Calculated properties

When La2O2Se in #139 is calculated with DFT (r2SCAN), the rigidity modulus is 27.9 GPa, the Young's modulus is 74.6 GPa, the transverse contraction ratio is 0.33, the crystallographic density Dx is 6.24 g cm⁻³, the hydrostatic bulk modulus is 74.1 GPa and the universal anisotropy is 4.8. We ran DFT (r2SCAN) on SnPd2Ca2 in #15 and found that its rigidity modulus is 24.5 GPa, its Young's modulus is 65.4 GPa, its transverse contraction ratio is 0.33, its crystallographic density Dx is 5.99 g cm⁻³, its hydrostatic bulk modulus is 65.1 GPa and its universal anisotropy is 0.26. We ran r²SCAN+U on Co4Ta2O9 in P-3c1 and found that its rigidity modulus is 60.0 GPa, its Young's modulus is 162 GPa, its transverse contraction ratio is 0.35, its crystallographic density Dx is 7.50 g cm⁻³, its hydrostatic bulk modulus is 179 GPa and its universal anisotropy is 0.42. When it is measured, the bulk modulus is 170.6 GPa (equation-of-state fit to high-pressure cell volumes). When Y6AsP5 in C2/m is calculated with DFT (r2SCAN), the rigidity modulus is 62.8 GPa, the Young's modulus is 152 GPa, the transverse contraction ratio is 0.21, the crystallographic density Dx is 4.55 g cm⁻³, the hydrostatic bulk modulus is 88.3 GPa and the universal anisotropy is 0.36. When Al2Zr2Mg in #127 is calculated with DFT (r2SCAN), the rigidity modulus is 65.8 GPa, the Young's modulus is 160 GPa, the transverse contraction ratio is 0.22, the crystallographic density Dx is 4.29 g cm⁻³, the hydrostatic bulk modulus is 95.0 GPa and the universal anisotropy is 1.6. We ran DFT (r2SCAN) on TaBaO2N in #123 and found that its rigidity modulus is 137 GPa, its Young's modulus is 336 GPa, its transverse contraction ratio is 0.23, its crystallographic density Dx is 8.76 g cm⁻³, its hydrostatic bulk modulus is 204 GPa and its universal anisotropy is 0.04. We ran DFT (r2SCAN) on Ga2InCo in #63 and found that its rigidity modulus is 45.6 GPa, its Young's modulus is 119 GPa, its transverse contraction ratio is 0.30, its crystallographic density Dx is 8.14 g cm⁻³, its hydrostatic bulk modulus is 101 GPa and its universal anisotropy is 2.5. When Cu2BiSbS4 in #6 is calculated with r²SCAN+D4, the rigidity modulus is 29 GPa and the Young's modulus is 77 GPa. We ran DFT (r2SCAN) on TlSe-type InTlS2 and found that its rigidity modulus is 13 GPa and its Young's modulus is 34 GPa. When Mg3BN3 in #194 is calculated with DFT (r2SCAN), the rigidity modulus is 41 GPa and the Young's modulus is 110 GPa. When Bi2O2Se in #139 is calculated with r²SCAN+rVV10, the rigidity modulus is 33 GPa and the Young's modulus is 89 GPa. Measurements on it find a Young's modulus of 59.9 GPa. We ran DFT (r2SCAN) on Sr2Ru2GeSi in P4mm and found that its rigidity modulus is 29.9 GPa, its Young's modulus is 70.0 GPa, its transverse contraction ratio is 0.17, its crystallographic density Dx is 5.66 g cm⁻³, its hydrostatic bulk modulus is 15.8 GPa and its universal anisotropy is 7.9. We ran r²SCAN+rVV10 on Ba3Ca3As4P2 in P-62m and found that its rigidity modulus is 20.9 GPa, its Young's modulus is 54.3 GPa, its transverse contraction ratio is 0.30, its crystallographic density Dx is 4.09 g cm⁻³, its hydrostatic bulk modulus is 44.6 GPa and its universal anisotropy is 0.01. We ran DFT (r2SCAN) on Ti2AuSn in I4/mmm and found that its rigidity modulus is 69.6 GPa, its Young's modulus is 177 GPa, its transverse contraction ratio is 0.27, its crystallographic density Dx is 9.51 g cm⁻³, its hydrostatic bulk modulus is 130 GPa and its universal anisotropy is 0.48. When LaY3Al8 in R3m is calculated with DFT (r2SCAN), the rigidity modulus is 60.1 GPa, the Young's modulus is 144 GPa, the transverse contraction ratio is 0.20, the crystallographic density Dx is 4.14 g cm⁻³, the hydrostatic bulk modulus is 80.2 GPa and the universal anisotropy is 0.09. We ran DFT (r2SCAN) on Ga2Ag5Ca2 in #123 and found that its rigidity modulus is 11.3 GPa, its Young's modulus is 31.9 GPa, its transverse contraction ratio is 0.42, its crystallographic density Dx is 6.83 g cm⁻³, its hydrostatic bulk modulus is 63.9 GPa and its universal anisotropy is 2.0.